ScNiIrIn in F-43m, cubic; r2SCAN meta-GGA; modulus of rigidity 27.6 GPa; modulus of elasticity 78.4 GPa; Poisson ratio (ν) 0.42; density 10.6 g cm⁻³; K 160 GPa; Ranganathan–Ostoja-Starzewski anisotropy index 68
MgZrO3 in Pnma, orthorhombic; r2SCAN meta-GGA; modulus of rigidity 91.9 GPa; modulus of elasticity 235 GPa; Poisson ratio (ν) 0.28; density 4.74 g cm⁻³; K 174 GPa; Ranganathan–Ostoja-Starzewski anisotropy index 0.10
Y2MnSe4 in Fd-3m; r2SCAN+rVV10; modulus of rigidity 20.7 GPa; modulus of elasticity 55.6 GPa; Poisson ratio (ν) 0.34; density 4.75 g cm⁻³; K 59.8 GPa; Ranganathan–Ostoja-Starzewski anisotropy index 0.39
Sc3Al in P63/mmc, hexagonal; GGA-PBEsol; modulus of rigidity 45 GPa; modulus of elasticity 110 GPa
Ca3AlSb3 in Pnma, orthorhombic; r2SCAN+rVV10; modulus of rigidity 28 GPa; modulus of elasticity 68 GPa [experiment: shear modulus 24.6 GPa (polycrystal, 300 K, ultrasonic sound velocities)]
NbCrP in P-62m, hexagonal; r2SCAN meta-GGA; modulus of rigidity 120 GPa; modulus of elasticity 298 GPa; Poisson ratio (ν) 0.24; density 7.12 g cm⁻³; K 193 GPa; Ranganathan–Ostoja-Starzewski anisotropy index 0.27
HgSiSb2 in I-42d, tetragonal; r2SCAN+rVV10; modulus of rigidity 26 GPa; modulus of elasticity 68 GPa
Y6P3SeS2 in C2/m; r2SCAN meta-GGA; modulus of rigidity 60.3 GPa; modulus of elasticity 148 GPa; Poisson ratio (ν) 0.23; density 4.72 g cm⁻³; K 90.0 GPa; Ranganathan–Ostoja-Starzewski anisotropy index 0.64
CuGaAlF7 in Imma, orthorhombic; r2SCAN+D4; modulus of rigidity 45 GPa; modulus of elasticity 114 GPa
Na2S in Pnma, orthorhombic; r2SCAN+rVV10; modulus of rigidity 16 GPa; modulus of elasticity 41 GPa
Sc2AsSe in P63/mmc; r2SCAN meta-GGA; modulus of rigidity 59.1 GPa; modulus of elasticity 145 GPa; Poisson ratio (ν) 0.23; density 4.91 g cm⁻³; K 89.0 GPa; Ranganathan–Ostoja-Starzewski anisotropy index 0.13
ScHfCo2Al4 in Amm2, orthorhombic; r2SCAN meta-GGA; modulus of rigidity 71.5 GPa; modulus of elasticity 182 GPa; Poisson ratio (ν) 0.27; density 6.03 g cm⁻³; K 131 GPa; Ranganathan–Ostoja-Starzewski anisotropy index 0.84
BOS in P1, triclinic; r2SCAN+rVV10; modulus of rigidity 17.9 GPa; modulus of elasticity 46.1 GPa; Poisson ratio (ν) 0.28; density 2.22 g cm⁻³; K 15.3 GPa; Ranganathan–Ostoja-Starzewski anisotropy index 47
AgHg2GaS4 in Pmn21; r2SCAN meta-GGA; modulus of rigidity 17 GPa; modulus of elasticity 47 GPa
SrZn2F6 in P-31m, trigonal; r2SCAN meta-GGA; modulus of rigidity 26.4 GPa; modulus of elasticity 70.9 GPa; Poisson ratio (ν) 0.34; density 4.34 g cm⁻³; K 73.6 GPa; Ranganathan–Ostoja-Starzewski anisotropy index 1.3
Ra4CuAsS3 in P-3m1; r2SCAN meta-GGA; modulus of rigidity 24 GPa; modulus of elasticity 61 GPa
Sc8PtZn2 in C2/m, monoclinic; r2SCAN meta-GGA; modulus of rigidity 25.8 GPa; modulus of elasticity 69.2 GPa; Poisson ratio (ν) 0.34; density 4.89 g cm⁻³; K 72.5 GPa; Ranganathan–Ostoja-Starzewski anisotropy index 3.0
Y8NiSe4S3 in R-3m, rhombohedral; r2SCAN meta-GGA; modulus of rigidity 48.1 GPa; modulus of elasticity 120 GPa; Poisson ratio (ν) 0.25; density 5.36 g cm⁻³; K 79.1 GPa; Ranganathan–Ostoja-Starzewski anisotropy index 0.74
tau-boride Nb2Co21B6; r2SCAN meta-GGA; modulus of rigidity 108 GPa; modulus of elasticity 282 GPa
Ni2Fe2O3(TeO3)2 in P321; r2SCAN+U+rVV10; modulus of rigidity 35 GPa; modulus of elasticity 88 GPa
Pd4Pt4Te in I4/mmm; r2SCAN meta-GGA; modulus of rigidity 47.2 GPa; modulus of elasticity 131 GPa; Poisson ratio (ν) 0.39; density 15.7 g cm⁻³; K 203 GPa; Ranganathan–Ostoja-Starzewski anisotropy index 0.94
BaCa2CoF8 in P2/m; r2SCAN+U; modulus of rigidity 28.9 GPa; modulus of elasticity 77.1 GPa; Poisson ratio (ν) 0.34; density 4.16 g cm⁻³; K 76.5 GPa; Ranganathan–Ostoja-Starzewski anisotropy index 0.63
FeScF5 in P21/c, monoclinic; r2SCAN+U; modulus of rigidity 25.6 GPa; modulus of elasticity 62.3 GPa; Poisson ratio (ν) 0.22; density 3.23 g cm⁻³; K 35.6 GPa; Ranganathan–Ostoja-Starzewski anisotropy index 2.5
Pd8Pt2Ag in C2/m, monoclinic; r2SCAN meta-GGA; modulus of rigidity 55.2 GPa; modulus of elasticity 151 GPa; Poisson ratio (ν) 0.37; density 13.4 g cm⁻³; K 187 GPa; Ranganathan–Ostoja-Starzewski anisotropy index 1.0